Computed values

Mo Σ5(210) with B and Os was studied in PBE, where its excess energy per unit grain boundary area equals -1.02 J m-2, its embrittling potency equals -0.496 eV per solute and its GB expansion equals 1.14 angstrom.
Within r2SCAN+U, Li3NiF6 [C2/m] is found to have a magnetization M of 0.00 μB per atom.
Within r2SCAN+rVV10, BaPdBi2 [P4/nmm] is found to have an E_form of -0.67 eV/atom.
Mg3Pd4Sb4 [P-43m] (wavelength: 633, thickness: 10) was studied in PBEsol, from the optical spectrum, where its plasma frequency of the conduction electrons equals 5.40 eV.
Within DFT (r2SCAN), LaFe2P2 [I4/mmm] is found to have a largest site-resolved magnetic moment of 2.34 μ_B, a magnetic polarization J of 0.00 T, a magnitude of the spin polarisation of the Fermi-level density of states of 0.0 % and a FM stabilisation energy against the most favourable competing order of -107 meV per magnetic atom.
In experiments on AgInO2 (R-3m), a = 3.277, c = 18.887 Å (3-layer polytype, powder XRD). Within DFT (PBEsol), delafossite AgInO2 is found to have a cell length a of 3.275 angstrom, a length of lattice vector c of 18.83 angstrom, a D_calc of 7.255 g/cm^3, a nearest-neighbor distance averaged over all atoms of 2.093 angstrom, a minimum first-shell distance around In of 2.174 angstrom and a maximum first-shell In–neighbour separation r_max of 2.174 angstrom.
MnSiP [Aea2] was studied in DFT (r2SCAN) (remark: without LO-TO splitting), where its highest phonon wavenumber at q = 0 (without LO–TO splitting) equals 485 cm^-1.
LiHgN [F-43m] was studied in DFT (PBEsol), where its E_form equals 0.27 eV/atom.
Within Boltzmann equation in r2SCAN, ilmenite-type ZnTiO3 [R-3] (temperature: 300) is found to have an average lattice thermal conductivity at 300 K from the Boltzmann transport equation with r2SCAN of 6.44 W/m·K, a smallest principal value of the lattice thermal conductivity tensor at 300 K calculated with the r²SCAN functional of 5.70 W/m·K, a highest-to-lowest directional ratio of lattice thermal conductivity κl at 300 K obtained by solving the BTE with r2SCAN force constants of 1.20, an average phonon linewidth-to-frequency ratio at 300 K from the Boltzmann transport equation with r2SCAN of 3.2 % and a proportion of κL due to wave-like phonon tunnelling at 300 K (Boltzmann equation, r2SCAN) of 9 %.
Experimentally, HoAlO3 (Pnma) has a volume of 10.16 Å³/atom (diffraction). orthorhombic HoAlO3 was studied in hybrid DFT (HSE06), where its atomic volume equals 10.0 Å³/atom.
Within a symmetry test for piezoelectricity, Na3SeF [Pm-3m] is found to have an absolute c-axis piezoelectric strain coefficient d33 of 0.0 pC/N, a maximum thickness-mode coupling k_t² for longitudinal bulk acoustic waves of 0.0 %, a largest d33 over all crystal orientations of 0.0 pC/N, a highest longitudinal piezoelectric stress constant of 0.00 C m⁻², a maximum longitudinal piezoelectric voltage coefficient of 0 mV m/N and a hydrostatic piezoelectric strain constant of 0.0 pC/N.
Lu8Te [P-62m] was studied in r2SCAN+rVV10, where its current spin polarisation (positive for majority spin) equals 0.0 %, its vF (rms) equals 3.04 10⁵ m/s, its ωp,min over all directions equals 1.71 eV, its bulk resistivity times mean free path, ρ0λ equals 22.2 10⁻¹⁶ Ω m², its ρλ figure of merit along the optimum axis equals 10.7 10⁻¹⁶ Ω m² and its ρ0λ along the worst transport axis equals 48.1 10⁻¹⁶ Ω m².
Within SevenNet-0 (machine-learned potential), TiIrAl2 [I-4m2] is found to have an E_form of -0.77 eV/atom.
NaTlO2 [R-3m] was studied in PET-MAD-S 1.6 (machine-learned potential), where its average κL at 300 K equals 5.652 W/m·K, its basal-plane (⊥ c) lattice thermal conductivity at T = 300 K equals 6.446 W/m·K, its κL along the c axis at 300 K equals 4.064 W/m·K and its average lattice thermal conductivity of the isotopically pure crystal at 300 K equals 5.658 W/m·K.
ordered Ta0.5Nb0.5N [P-3m1] was studied in SevenNet-l3i5 (machine-learned potential), where its second-order elastic constant C44 equals 162.6 GPa, its ν (Hill average) equals 0.273, its longitudinal wave velocity of the polycrystalline aggregate equals 6.963 km/s, its polycrystalline shear wave velocity equals 3.891 km/s and its θD^el equals 579.6 K.
Within DFT (r2SCAN), VSeBr [Pmmn] is found to have a D_calc of 4.62 g/cm^3, a decomposition energy ΔEd (compound minus competing phases) of 59 meV per atom, a cohesion energy of 3.87 eV/atom and a density of states at the Fermi energy of 0.35 per eV per atom.